Simulation summary

1. InGa2Br8 (C2/m, no. 12): HSE06 calculated smallest direct gap 0.97 eV
2. Li2PbPuSe4 (P2/m, no. 10): r2SCAN calculated smallest direct gap 0.26 eV, calculated band gap including spin-orbit coupling 0.19 eV
3. Rb3Na2HgF9 (P-3m1, no. 164): HSE06 calculated smallest direct gap 0.53 eV
4. Li2YZrF8 (I-4, no. 82): HSE06 calculated smallest direct gap 2.73 eV
5. Ag4RuO5 (P-1, no. 2): HSE06 calculated smallest direct gap 1.36 eV, mass density 7.06 g/cm³
6. TmRhTe (F-43m, no. 216): HSE06 (remark: 4f levels left out) calculated smallest direct gap 0.57 eV
7. Bi17W3O34 (P1, no. 1): HSE06 calculated smallest direct gap 1.66 eV
8. Sc2P3N7 (P-421m): GW (G0W0@r2SCAN) calculated smallest direct gap 5.25 eV, QP weight at the VBM 0.79, Z_CBM 0.78
9. C17H13N3O (P-1, no. 2): HSE06 calculated smallest direct gap 3.19 eV, calculated band gap including spin-orbit coupling 3.15 eV
10. C18H14ClNO4 (P-1): r2SCAN+rVV10 calculated smallest direct gap 3.29 eV
11. GeTa2Te4 (P21/c, no. 14): HSE06 calculated smallest direct gap 0.44 eV, calculated band gap including spin-orbit coupling 0.06 eV, calculated minimum direct band gap with spin-orbit coupling 0.39 eV
12. NaHgGaF6 (P-31c, no. 163): HSE06 calculated smallest direct gap 5.00 eV, calculated band gap including spin-orbit coupling 4.83 eV, calculated minimum direct band gap with spin-orbit coupling 4.83 eV
13. bixbyite yttria, at the r2SCAN geometry: evGW0 calculated smallest direct gap 6.46 eV [measured: band gap 5.6 eV (approximate value)]
14. NiWO4 (P2/c), on the r2SCAN+U structure: r2SCAN0 calculated smallest direct gap 5.35 eV [measured: NiWO4 (P2/c): smallest direct gap 3.0 eV (nanostructure, UV-Vis-NIR absorbance)]
15. Pb3Mg3(TeO6)(PO4)2 (P321): r2SCANh calculated smallest direct gap 4.84 eV, calculated band gap including spin-orbit coupling 4.38 eV, mass density 5.77 g/cm³, decomposition energy ΔE_d (compound minus competing phases) -9 meV/atom [measured: band gap 4.96 eV (trigonal), density 5.763 g/cm³ (trigonal, X-ray density, X-ray diffraction)]
16. Cd2InSbTe2 (Pmn21, no. 31): HSE06 calculated smallest direct gap 0.96 eV
17. Sr2CaMgSe4 (P2/m, no. 10): HSE06 calculated smallest direct gap 3.06 eV, calculated band gap including spin-orbit coupling 2.91 eV, calculated minimum direct band gap with spin-orbit coupling 2.93 eV
18. Tl3Hg2ZnF9 (P-3m1, no. 164): HSE06 calculated smallest direct gap 4.27 eV, calculated band gap including spin-orbit coupling 4.13 eV, calculated minimum direct band gap with spin-orbit coupling 4.16 eV
19. SrCoPuO6 (P-31c, no. 163): HSE06 calculated smallest direct gap 2.57 eV
20. CsCuBrF2 (Cmcm, no. 63): HSE06 calculated smallest direct gap 2.65 eV
21. K2AgYbCl6 (R-3m, no. 166): r2SCAN+rVV10 calculated smallest direct gap 0.15 eV, calculated band gap including spin-orbit coupling 0.15 eV
22. neodymium oxytelluride (I4/mmm, no. 139): HSE06 (remark: 4f levels left out) calculated smallest direct gap 2.96 eV, calculated band gap including spin-orbit coupling 2.16 eV, calculated minimum direct band gap with spin-orbit coupling 2.69 eV
23. ordered Hg0.5Zn0.5S (I-42d, no. 122): HSE06 calculated smallest direct gap 1.66 eV
24. LiYMg2Cd4Te8 (P-3m1, no. 164): r2SCAN+rVV10 calculated smallest direct gap 1.67 eV